Computed values

| Formula | Space group | System | Method | Remark | Result | experiment |
|---|---|---|---|---|---|---|
| Sr2InRuO6 | P21/c | - | r2SCAN | - | vibrational free energy (50 K) 57 meV/atom; vibrational free energy (100 K) 55 meV/atom; vibrational free energy (200 K) 44 meV/atom; vibrational free energy (298 K) 24 meV/atom; vibrational free energy (600 K) -74 meV/atom; vibrational free energy (1000 K) -260 meV/atom | - |
| tetragonal lithium hydroxide | P4/nmm | - | r2SCAN | - | volume 8.8 Å³ per atom | volume 9.08 Å³/atom (diffraction) |
| P4/mmm Ca3BN3(110) on P-3m1 HfS2(0001) | - | - | r2SCAN+rVV10 with HSE06 band edges | - | valence offset (film less substrate) 1.24 eV; conduction offset (film less substrate) 0.68 eV | - |
| orthorhombic nickel germanide | Pnma | under uniaxial strain of +3% in the [010] direction | r2SCAN | - | electron-phonon coupling constant λ 0.215; electrons' mean free path at 300 K 13.30 nm | - |
| tetragonal Zn₂SeS | P4̄m2 | - | r2SCAN+rVV10 | - | volume 20.8 Å³ per atom | - |
| tetragonal Bi₂CrO₆ | P4₂/mnm | - | r2SCAN | - | largest spin moment within a sphere 2.23 μB; best other order less best altermagnet -1.7 meV per magnetic atom | - |
| monoclinic Na₃Y₂PuSe₆ | C2/m | - | r2SCAN+rVV10 | - | largest spin moment within a sphere 4.81 μB | - |
| (100) tetragonal LaYBi surface | P4/nmm | film thickness 6.9 Å | r2SCAN+SOC | - | density of states within about 0.2 eV of the Fermi level 1.498 states/eV per atom | - |
| monoclinic SrPt₄As₆ | C2/c | - | r2SCAN | - | nearest neighbours (As–As) 2.42 Å; nearest neighbours (Pt–As) 2.45 Å; nearest neighbours (Sr–Pt) 2.95 Å | - |
| monoclinic ZnAs₂Cl₂ | P2/m | - | rev-vdW-DF2 | - | formation energy -0.73 eV per atom | - |
| rhombohedral Na₃MnCr₃O₈ | R3̄m | - | r2SCAN+U | - | formation energy -2.22 eV per atom | - |
| BiSbSe3 | Pnma | - | r2SCAN+rVV10 | - | rms displacement at 298 K (Bi, a) 0.125 Å; rms displacement at 298 K (Bi, b) 0.112 Å; rms displacement at 298 K (Bi, c) 0.150 Å; rms displacement at 298 K (Sb, a) 0.137 Å; rms displacement at 298 K (Sb, b) 0.120 Å; rms displacement at 298 K (Sb, c) 0.140 Å | - |
| hexagonal ZnWN₂ | P6₃mc | - | PBEsol | - | volume 10.5 Å³ per atom | - |
| orthorhombic VB₄O₇ | Cmcm | T/K = 600 | r2SCAN+U | - | frequency below which heat is carried in 100 nm grains (50%) 150 cm-1; frequency below which heat is carried in 100 nm grains (90%) 580 cm-1 | - |
| (221) orthorhombic Mg₂Pt₅Ge surface | Cmmm | - | RPBE | - | adsorption energy of H by RPBE -0.54 eV; adsorption energy of OH by RPBE 0.08 eV; adsorption energy of H less that of OH by RPBE -0.62 eV | - |
| monoclinic Ga₂TeS₂ | Cc | v_S center, 4a site at (0.19, 0.09, 0.61) | r2SCAN+rVV10 with HSE06 band edges | - | zero phonon line (hole capture at charge -1) 1.89 eV; relaxation energy (hole capture at charge -1) 0.48 eV; mean phonon energy (hole capture at charge -1) 20 meV; lower bound on the Huang Rhys factor (hole capture at charge -1) 23.8; classical barrier to nonradiative capture (hole capture at charge -1) 1.02 eV; emission peak if radiative (hole capture at charge -1) 1.40 eV | - |
| tetragonal CeMg | P4/mmm | - | r2SCAN | - | nearest neighbours (Ce–Mg) 3.39 Å | - |
| rock-salt magnesium oxide | - | Asᵢ migration, q=+3 | RPA+ on HSE06's orbitals | this method missed its lab check | migration barrier (in all three dimensions) 2.01 eV | - |
| orthorhombic KFe₂S₃ | Cmcm | - | HSE06 | - | calculated band gap 2.38 eV | - |
| YZr2In | Cmcm | - | r2SCAN | - | mean Bader basin volume (Y) 19.1 Å³; mean Bader basin volume (Zr) 22.2 Å³; mean Bader basin volume (In) 39.8 Å³ | - |
| monoclinic Au₈Zn₂Cd | C2/m | - | LDA | - | density of states within about 0.4 eV of the Fermi level 0.263 states/eV per atom | - |
| (110) orthorhombic MnRhGe surface | Ima2 | - | r2SCAN | - | work function 4.27 eV | - |
| Ti2Ga on 4H-SiC(0001) | - | - | r2SCAN with HSE06 band edges | this method failed its lab check | electron barrier 1.00 eV; hole barrier 2.13 eV | - |
| orthorhombic NaWSbO₆ | Imma | 121Sb Mössbauer spectroscopy | r2SCAN | - | isomer shift against InSb (Sb) 8.74 mm/s; quadrupole coupling (Sb) -1.14 mm/s; field gradient Vzz (Sb) 2.60 ×10²¹ V/m²; field gradient's asymmetry (Sb) 0.26 | - |
| tetragonal Rb₂KCuF₆ | I4/m | - | r2SCAN | - | energy above hull 0.0 meV/atom; cohesive energy 3.73 eV/atom; density 3.84 g/cm³ | - |
| (001) tetragonal Sc₂Rh₄InAl surface | P4/mmm | terminated by a half-occupied layer of ScIn, with 2 Rh beneath | r2SCAN | - | surface energy 2.15 J/m² | - |
| Y2Pd3ZnGa4 | P-4m2 | - | r2SCAN | - | states at the Fermi level 0.55 per eV per atom | - |
| monoclinic PtSSe | C2/m | - | r2SCAN+D3(BJ)-ATM+SOC | - | volume 21.6 Å³ per atom | - |
| tetragonal Au₅SnGe | P4/mmm | - | r2SCAN | - | volume 19.3 Å³ per atom | - |
| orthorhombic Ni₅CuZn₂ | Pbam | - | r2SCAN with spin–orbit coupling | - | spin magnetisation 0.28 T | - |
| orthorhombic Sb₄S₃ | Pnma | - | r2SCAN+D3 | with a line 93% as strong at 333 cm⁻¹ | strongest infrared line 281 cm⁻¹ | - |
| Os on Si(001) | - | - | r2SCAN | - | interface energy 0.867 J/m² | - |